Task: estimate the DFT-PBEsol result for hexagonal Li3P [P63/mmc] (+1% biaxial strain in the (11-20) plane).
Answer: bulk modulus B 39 GPa
Measurements on Li3P (hexagonal Na3As-type, P63/mmc) find a bulk modulus of 30 GPa (powder, 300 K, XRD pressure-volume data).

Q: What does PET-OMAD-S (machine-learned potential) give for AgCuAl₂ [P6̄m2]?
A: The bulk modulus B is 105 GPa.

Q: What does DFT-r2SCAN give for ZrNi4Si2 [P42/mnm] (no spin)?
A: The bulk modulus B is 200 GPa.

Q: What does PET-OMAD-S (machine-learned potential) give for AlBNSb [R3m]?
A: The bulk modulus B is 123 GPa.

Task: estimate the DFT-PBEsol result for rocksalt NaF (pressure: 6 GPa).
Answer: bulk modulus B 77 GPa
In the lab, NaF (Fm-3m) at ambient pressure shows a bulk modulus of 48.5 GPa.

Task: estimate the PET-OMAD-S (machine-learned potential) result for HfZr2C2N [P3m1].
Answer: bulk modulus B 230 GPa

Q: What does DFT-PBEsol give for VFeBi [F-43m]?
A: The bulk modulus B is 157 GPa.

Q: What does DFT-PBEsol give for B2 RhAl (pressure: 3 GPa)?
A: The bulk modulus B is 227 GPa.

Q: What does DFT-r2SCAN give for half-Heusler LiMgN (nonmagnetic calculation)?
A: The bulk modulus B is 108 GPa.

Task: estimate the DFT-r2SCAN result for W₃BC [Cmcm].
Answer: bulk modulus B 354 GPa

Task: estimate the DFT-r2SCAN result for Na4SnSe4 [P-421c].
Answer: bulk modulus B 22 GPa

Q: What does DFT-PBEsol give for NbC [P6̄m2] (at the lattice parameters of NbN)?
A: The bulk modulus B is 365 GPa.
In the lab, unstrained NbC (Fm-3m) shows a bulk modulus of 300 GPa (ultrasonic).

Q: What does SCAN give for BAl₂P₂As [I4̄m2]?
A: The bulk modulus B is 100 GPa.

Task: estimate the DFT-r2SCAN result for NaTaO₂ [R3m].
Answer: bulk modulus B 168 GPa

Q: What does DFT-PBEsol give for Rb₄Cl₃F [Pm3̄m]?
A: The bulk modulus B is 18 GPa.

Q: What does DFT-PBE give for rocksalt KH?
A: The bulk modulus B is 14 GPa.
In experiments on it, the bulk modulus is 15.6 GPa (powder, high-pressure X-ray diffraction).